formula	space group	experiment	method	largest instantaneous local moment along one axis by DMFT [μB]	paramagnet's largest lasting local moment along one axis by DMFT [μB]	gap of the paramagnet by DMFT [eV]
beta-Mn2V2O7	C2/m	band gap 1.75 eV (beta, monoclinic thortveitite-like, powder, UV-vis diffuse reflectance)	r2SCAN+DMFT at 600 K, paramagnetic	4.80	4.78	1.9